DFT results

Calculations on Hg3AsS4Br (P63mc) (on the r2SCAN structure) with r2SCANh yield a calculated band gap of 2.36 eV. Experiment gives it a band gap of 2.43 eV (optical absorption).
With r2SCAN+rVV10 with HSE06 band edges, we obtain for a S_Mo center in 2H-MoSeS (remark: further charges may be stable) a transition level above valence band (0/-1) of 0.75 eV, a transition level below conduction band (0/-1) of 0.61 eV, a transition level above valence band (-1/-2) of 1.30 eV and a transition level below conduction band (-1/-2) of 0.06 eV.
Calculations on Ga_As-As_Ga in GaAs with HSE yield a net spin moment (charge +1) of 1 μB, a net spin moment (charge 0) of 0 μB and a net spin moment (charge -2) of 0 μB.
Calculations on C10H24Cl4CuN4S2 (P-1, #2) with r2SCAN+rVV10 yield a bulk over shear modulus of 2.13, a longitudinal sound speed of 4.00 km/s, a transverse sound speed of 2.15 km/s, a mean sound speed of 2.40 km/s, a Debye temperature of 330 K and a minimum lattice thermal conductivity of 0.99 W/(m K).
With r²SCAN, we obtain for La8Mg3 (C2/m) an energy above hull of 21 meV/atom, a cohesive energy of 3.38 eV/atom and a density of 5.17 g/cm³.
Calculations on a Li_Zn center in Zn2VN3 (Cmc21, #36) (in equilibrium with the host's decomposition products) with r2SCAN with HSE06 band edges yield a formation energy with Fermi level at valence band top (charge +1) of 2.85 eV, a formation energy with Fermi level at valence band top (charge 0) of 2.21 eV and a formation energy with Fermi level at valence band top (charge -1) of 2.26 eV.
With HSE, we obtain for CaPuBr4 (C2/m, #12) a calculated least direct gap of 1.11 eV.
Calculations on electron carriers in HoB4 (P4/mbm, #127) with r2SCAN with spin–orbit coupling (remark: The undoped crystal's own electrons and holes change the coefficient by 10 μV/K or more up to 10²¹ per cm³ at 300 K, up to 10²¹ at 600 K and up to 10²¹ at 900 K, and the second set's often at heavier doping and lower temperature too. Those values, of which some even have their sign reversed, hang on the overlap, and on giving electrons and holes the same relaxation time. r2SCAN can close a real gap) yield a Seebeck coefficient at 600 K (doping 1e+18 per cm³) of 2 μV/K, a Seebeck coefficient at 600 K (doping 1e+19 per cm³) of 2 μV/K, a Seebeck coefficient at 600 K (doping 1e+20 per cm³) of 1 μV/K and a Seebeck coefficient at 600 K (doping 1e+21 per cm³) of -6 μV/K.
With r2SCAN+rVV10 with HSE06 band edges, we obtain for an orthorhombic NiSi (011)/cubic Na2S (111) stack (remark: this method failed a lab check: a barrier's change between two metals on one substrate) an electron barrier of 1.11 eV and a hole barrier of 2.48 eV.
Calculations on Ba2Bi2O2Te2S (C2/m, #12) with r²SCAN yield a volume of 28.6 Å³ per atom.
With HSE, we obtain for Mg2CdO3 (P-3m1, #164) a static dielectric constant of 13.5.
Calculations on ScIr4Al3 (P4/mmm, #123) with r²SCAN yield a field gradient Vzz (Sc) of 0.19 ×10²¹ V/m², a field gradient's asymmetry (Sc) of 0.00, a quadrupole coupling size (Sc) of 1.01 MHz and a highest NQR line (Sc) of 0.216 MHz.
With r²SCAN, we obtain for HfAuIn (F-43m) (remark: signs depend on the cell's orientation) a piezoelectric stress coefficient (e14) of 0.21 C/m².
With r2SCAN+U, we obtain for ZnBeFe2Si2O8 (R3, #146) a bulk modulus of 135 GPa.
Calculations on ZrTi2Ni4Sb4 (I-42m, #121) with r2SCAN shifted to the HSE06 gap yield a refractive index at long wavelengths of 4.28, an electronic permittivity of 18.3, a refractive index at 589 nm of 4.89, a birefringence at long wavelengths of 0.034, a birefringence at 589 nm of 0.240 and an onset of direct absorption at 1 per μm of 1.42 eV.
Calculations on Y4RuZn3 (P4/mmm, #123) with r²SCAN yield a states at the Fermi level of 0.73 per eV per atom.
With r2SCAN+D3(BJ), we obtain for 1T-TiTe2 (under uniaxial strain of +1.5% in the [1-100] direction, other dimensions fixed) a lowest optical phonon at the zone centre (negative if imaginary) of 102.9 cm⁻¹.
With GGA-PBEsol, we obtain for MgCN2 (R-3m, #166) ([11-20] axis strained uniaxially by -1%) a lowest optical phonon at the zone centre (negative if imaginary) of 254.7 cm⁻¹, a mean lattice thermal conductivity at 300 K of 22.93 W/(m K), a lattice thermal conductivity across the c axis at 300 K of 21.57 W/(m K) and a mean lattice thermal conductivity at 300 K with a single isotope of each element of 23.60 W/(m K).
With r2SCAN+rVV10 with HSE06 band edges, we obtain for Pbcn CaB2O4(001) on I-42d CuAlTe2(110) a valence offset (film less substrate) of -3.13 eV and a conduction offset (film less substrate) of 1.98 eV.
With r2SCAN shifted to the HSE06 gap with spin–orbit coupling, we obtain for PbPtPuO6 (P-31c, #163) an onset of direct absorption at 1 per μm of 2.83 eV, a calculated onset above band gap of 0.04 eV, an onset of direct absorption at 10 per μm of 3.52 eV, a direct absorption at 589 nm of 0.00 per μm and an efficiency of an ideal solar cell 0.5 μm thick by direct absorption of 5.6 %.
With r2SCAN+rVV10 and r2SCAN, we obtain for CaMg2SbAs (P3m1) a strongest Raman line of 147 cm-1, a strongest Raman line percent of area of 43, a strongest Raman line efficiency of 1200 ×10⁻⁹ per cm per sr, a total Raman efficiency of 2800 ×10⁻⁹ per cm per sr and a mean electronic permittivity of 8.40.
With Boltzmann equation in the hybrid HSE06, with Sn's mass set to 300, we obtain for Sr4SnN4 (P-1, #2) (temperature: 300, mass of: Sn, mass: 300.0) a share of the lattice thermal conductivity that is tunnelling between modes at 300 K by the Boltzmann equation in HSE06, with one element's mass changed of 11.09 %, a share of the heat-carrying phonons' scattering that is by four-phonon collisions at 300 K by the Boltzmann equation in HSE06, with one element's mass changed of 7.0 %, a free path beyond which half of the heat is carried at 300 K by the Boltzmann equation in HSE06, with one element's mass changed of 30.2 nm, a lattice thermal conductivity along a at 300 K by the Boltzmann equation in HSE06, with one element's mass changed of 3.10 W/(m K), a lattice thermal conductivity along b at 300 K by the Boltzmann equation in HSE06, with one element's mass changed of 2.53 W/(m K) and a lattice thermal conductivity along c at 300 K by the Boltzmann equation in HSE06, with one element's mass changed of 2.37 W/(m K).
With r2SCAN+rVV10, we obtain for F-43m GaN(110) on Fm-3m KF(100) a work of separation of 0.548 J/m², a shortest distance across of 1.90 Å and an interface dipole of 2.64 eV.
Calculations on UHICl (R3m, #160) with r2SCAN+rVV10 shifted to the HSE06 gap yield a refractive index at 589 nm (across c) of 2.49 and a refractive index at 589 nm (along c) of 2.20.